First-principles data

CaAl2Si2-type BaMg₂As₂ by GGA-PBEsol (remark: without LO-TO splitting) -> highest Γ-point phonon frequency 266 cm^-1
Zr₂N₂S (P-3m1), at 4 GPa by GGA-PBEsol (remark: without LO-TO splitting) -> highest Γ-point phonon frequency 610 cm^-1
vanadium dioxyfluoride (Cc) by r2SCAN+rVV10 (remark: without LO-TO splitting) -> highest Γ-point phonon frequency 1016 cm^-1
marcasite iron(II) disulfide (Pnnm), -1.5% uniaxial strain along [001] by GGA-PBEsol (remark: without LO-TO splitting) -> highest Γ-point phonon frequency 483 cm^-1 [expt.: unstrained FeS2 (Pnnm): highest zone-centre phonon = 455 cm⁻¹ (Raman scattering)]
Na3PaF8 (I4/mmm) by r2SCAN meta-GGA (remark: without LO-TO splitting) -> highest Γ-point phonon frequency 542 cm^-1
Ti (P6/mmm) by PET-OMAD-S (machine-learned potential) (remark: without LO-TO splitting) -> highest Γ-point phonon frequency 204 cm^-1
2H-copper gallium oxide (P6₃/mmc) by GGA-PBEsol (remark: without LO-TO splitting) -> highest Γ-point phonon frequency 749 cm^-1 [expt.: CuGaO2 (rhombohedral delafossite, R-3m): highest zone-centre phonon = 729 cm⁻¹ (Raman spectroscopy)]
NbWSi4 (P4/mmm) by GGA-PBEsol (remark: without LO-TO splitting) -> highest Γ-point phonon frequency 407 cm^-1